Calculated properties

| Compound | Symmetry | Case | Functional | Result | measured |
|---|---|---|---|---|---|
| cubic rhenium trioxide | Pm-3m, #221 | wavelength: 633, thickness: 10 | r2SCAN meta-GGA | smallest principal value of ħω_p 5.88 eV; energy width ΔE of the transparent range above the lowest plasmon resonance 0.68 eV; R(633 nm) 88 %; localised surface plasmon Q factor (−ε_1/ε_2) for 633 nm light 6.42; L* 77; colour coordinate a* 31 | - |
| beta-silicon nitride | - | - | DFT (PBEsol) | formation energy per atom -1.22 eV atom⁻¹ | formation enthalpy = -828 kJ/mol (powder, 298.15 K, fluorine combustion calorimetry) |